First-principles data

Compound	Space group	Case	Method	Remark	Result	measured
intermetallic Ta₄NiPt	I422	-	PET-OMat-S (machine-learned potential)	-	modulus of rigidity (Hill average) 87.57 GPa; Hill-averaged Young's modulus 232.1 GPa; formation energy referenced to the I4/mcm phases of Ta₂Ni and Ta₂Pt -2.362 meV per atom; Hill-averaged Poisson ratio 0.325; longitudinal sound velocity vl (polycrystalline) 4.573 km s⁻¹; polycrystalline shear wave velocity 2.327 km s⁻¹	-
LaRhGa3	I4mm	neutral La-on-Ga antisite (5-fold site), 25-atom cell	r2SCAN	-	mean radial displacement of the defect's first coordination shell (positive outward) 0.250 Å; largest atomic shift in the host crystal 0.375 Å	-
Mg₂Pt₆B (magnesium platinum boride)	P4/mmm	-	r2SCAN	-	density of states at the Fermi energy including spin-orbit interaction 0.47 per eV per atom; cohesive energy with SOC 5.08 eV atom⁻¹	-
Sr₃LaNb₃O₁₂ (strontium lanthanum niobium oxide)	R3	-	r2SCAN	-	ε(0) 51.4	Sr3LaNb3O12 (alloy, R-3): static permittivity = 36 (microwave dielectric measurement)
Y₅Ge₂Sb₂	Cmce	-	r2SCAN+rVV10	-	bulk modulus B0 69 GPa	-
intermetallic Zr₃Ir₂Pd	Cmmm	-	r2SCAN	-	reflectance at a wavelength of 450 nm 38 %; reflectance at a wavelength of 550 nm 49 %; reflectance at a wavelength of 633 nm 61 %; reflectance at a wavelength of 650 nm 62 %	-
CaPuO4	R-3m	-	HSE06	-	theoretical lowest direct bandgap 1.85 eV	-
intermetallic HfAu₄Ga	Cmmm	-	r2SCAN	-	volume-normalised absorption cross-section of a small spherical particle in water over 400–700 nm 12 μm²/μm³; volume-normalised absorption cross-section of a small spherical particle in water over 700–1350 nm 5.2 μm²/μm³	-
Rb2MgBr4	P21/m	-	r2SCAN+rVV10	-	splitting of the top two valence bands 0.02 eV	-
CsTaF₆ (cesium tantalum fluoride)	R3̄m	-	HSE06+BSE	-	Eb^exc of the direct-exciton ground state 4.280 eV; spectral position of the lowest-energy bright exciton 4.813 eV; optical absorption threshold at 10 per micron 6.445 eV; 589 nm reflectivity 4.221 %; RI at 589 nm 1.517	-
SnBe₂SiAs₄	I4̄	-	r2SCAN	-	electron Fröhlich parameter αe 0.130; electron polaron binding energy Ep 4.9 meV; electron polaron mass 0.31 m_0; Fröhlich electron-phonon coupling parameter for holes 0.127; polaron binding energy for holes 4.8 meV; polaron effective mass mp* (holes) 0.28 m_0	-
Sr4Nb2O9	P63/m	holes	r2SCAN + SOC	The holes are so heavy that they may hop rather than move in bands, which the calculation assumes	S (300 K, doping 1e+18 cm⁻³) 754 μV/K; S (300 K, doping 1e+19 cm⁻³) 556 μV/K; S (300 K, doping 1e+20 cm⁻³) 358 μV/K; S (300 K, doping 1e+21 cm⁻³) 160 μV/K	-
non-crystalline Ta₂O₅–Al₂O₃ (68 mol% Ta₂O₅, 32 mol% Al₂O₃)	-	-	r2SCAN+rVV10	a learned potential made the glass; this method failed its lab check; its conductivities tend to be low	harmonic (Allen-Feldman) thermal conductivity at 600 K 0.861 W/(m·K)	-
Li4Ni3Fe(PO4)4	Pm	-	r2SCAN+U	-	energy above hull (E_hull) 2 meV per atom; mass density 3.81 g cm⁻³	-
hexagonal MnHoO₃	P6₃cm	-	r2SCAN+U shifted to the HSE06 gap	-	long-wavelength refractive index 2.08; ε_inf 4.32; RI at 589 nm 2.18; birefringence in the long-wavelength limit 0.098; birefringence value (Δn) at λ = 589 nm 0.059; photon energy at which the direct absorption coefficient reaches 1 μm⁻¹ 2.63 eV	-
Ce5SmN6	C2/m	-	r2SCAN	-	first-neighbor distance r(Ce–N) 2.52 Å; first-neighbor distance r(Sm–N) 2.55 Å	-